Computed values

compound & space group & theory & C$_{V}$ at 50 K [J/(mol K)] & C$_{V}$ at 100 K [J/(mol K)] & C$_{V}$ at 200 K [J/(mol K)] & C$_{V}$ at 298 K [J/(mol K)] & C$_{V}$ at 600 K [J/(mol K)] & C$_{V}$ at 1000 K [J/(mol K)] & measured \\
\hline
In$_{2}$GeSe & I-42d & r2SCAN+rVV10 & 42.0 & 72.0 & 90.8 & 95.6 & 98.8 & 99.2 & - \\
Bi$_{3}$Al$_{5}$O$_{12}$ & Ia-3d & r²SCAN & 56 & 134 & 280 & 366 & 456 & 482 & - \\
CaSn2N2 & R-3m & r2SCAN+rVV10 & 24.5 & 55.0 & 91.0 & 106.5 & 119.5 & 123.0 & - \\
SrNi$_{2}$Fe(PO$_{4}$)$_{3}$ & Imma & r2SCAN+U & 38 & 124 & 245 & 317 & 414 & 450 & - \\
nickel orthosilicate spinel (Ni2SiO4) & - & r2SCAN+U & 7.7 & 36.4 & 89.6 & 120.4 & 156.8 & 167.3 & heat capacity 120.8 J/(mol K) (298.15 K, evaluated compilation) \\
WMoTe$_{2}$Se$_{2}$ & P3m1 & r2SCAN+rVV10 & 39.6 & 91.8 & 130.2 & 140.4 & 147.0 & 148.8 & - \\
Sr$_{3}$AcMn$_{2}$O$_{8}$ & Amm2 & r2SCAN+U & 49 & 134 & 245 & 293 & 333 & 343 & - \\
MgNi$_{2}$O$_{4}$ & I4$_{1}$/amd & r2SCAN+U & 7.7 & 36.4 & 93.8 & 126.7 & 160.3 & 169.4 & - \\
Pd$_{2}$In & Pnma & r²SCAN & 31.2 & 57.0 & 69.6 & 72.3 & 74.1 & 74.7 & - \\
Mg$_{3}$CdS$_{4}$ & P-43m & r²SCAN & 41.6 & 93.6 & 155.2 & 176.8 & 193.6 & 197.6 & - \\
AgNiAuO$_{4}$ & Imma & r2SCAN+U & 30.1 & 64.4 & 116.2 & 142.1 & 165.2 & 170.8 & - \\
lithium hexahydroxostannate (Li2Sn(OH)6) & P2$_{1}$/c & r²SCAN & 22 & 69 & 150 & 204 & 280 & 315 & - \\
aspartic acid (C4H7NO4) & P2$_{1}$ & r2SCAN+rVV10 & 32 & 66 & 109 & 146 & 240 & 307 & - \\
orthorhombic κ-gallium oxide (Ga2O3) & - & r²SCAN & 10.5 & 34.0 & 71.0 & 92.0 & 114.5 & 120.5 & Ga2O3 (rhombic): heat capacity 92.1 J/(mol K) (298 K) \\
MnTe$_{2}$S$_{6}$ & C2/m & r2SCAN+rVV10 & 54.9 & 125.1 & 187.2 & 206.1 & 219.6 & 223.2 & - \\
cesium guanidinate (CH4CsN3) & Pnma & r2SCAN+rVV10 & 36.0 & 58.5 & 80.1 & 101.7 & 147.6 & 177.3 & - \\
GePS & Pnna & r2SCAN+rVV10 & 15.9 & 33.6 & 56.1 & 65.1 & 72.3 & 73.8 & - \\
TlPO4 & Cmcm & r²SCAN & 23.4 & 49.2 & 82.2 & 102.6 & 131.4 & 142.2 & - \\
KNaS$_{2}$O$_{7}$ & P-1 & r²SCAN & 52 & 99 & 152 & 185 & 236 & 258 & - \\
NaCdSb & Pnma & r2SCAN+rVV10 & 38.1 & 61.2 & 70.8 & 72.9 & 74.4 & 74.7 & - \\
Ti$_{3}$Ta$_{2}$C$_{4}$ & C2/m & r²SCAN & 18.0 & 57.6 & 121.5 & 161.1 & 204.3 & 216.9 & - \\
CrTeS$_{4}$ & P2/m & r2SCAN+rVV10 & 25.2 & 72.0 & 120.0 & 135.0 & 145.8 & 148.2 & - \\
Tl$_{2}$SnAs$_{2}$S$_{6}$ & P-3 & r2SCAN+rVV10 & 107 & 173 & 233 & 253 & 268 & 273 & - \\
MgMnTiS4 & Imma & r²SCAN & 34.3 & 88.9 & 141.4 & 158.2 & 170.1 & 172.9 & - \\
Ba$_{3}$Ga$_{2}$Al$_{3}$ & P6$_{3}$/mmc & r²SCAN & 84.8 & 144.8 & 181.6 & 191.2 & 197.6 & 198.4 & - \\
HfP$_{2}$S$_{8}$ & P-4n2 & r2SCAN+rVV10 & 56 & 125 & 199 & 232 & 262 & 270 & - \\
AuIn5Te8 & C2 & r2SCAN+rVV10 & 186 & 283 & 330 & 340 & 347 & 349 & - \\
langasite-type Sr$_{3}$Al$_{3}$NbSi$_{2}$O$_{14}$ & - & r²SCAN & 62 & 163 & 308 & 398 & 511 & 550 & - \\
LiAlB$_{2}$O$_{5}$ & C2/c & r²SCAN & 17.1 & 47.7 & 96.3 & 129.6 & 182.7 & 206.1 & - \\
CdIn$_{4}$I$_{6}$ & P4/mnc & r2SCAN+rVV10 & 211 & 255 & 270 & 272 & 274 & 274 & - \\
CaMgSe$_{2}$ & R-3m & r²SCAN & 28.4 & 66.0 & 88.8 & 94.8 & 98.4 & 99.2 & - \\
DyAsSe & Pnma & r²SCAN & 26.4 & 54.3 & 68.7 & 72.0 & 74.1 & 74.7 & - \\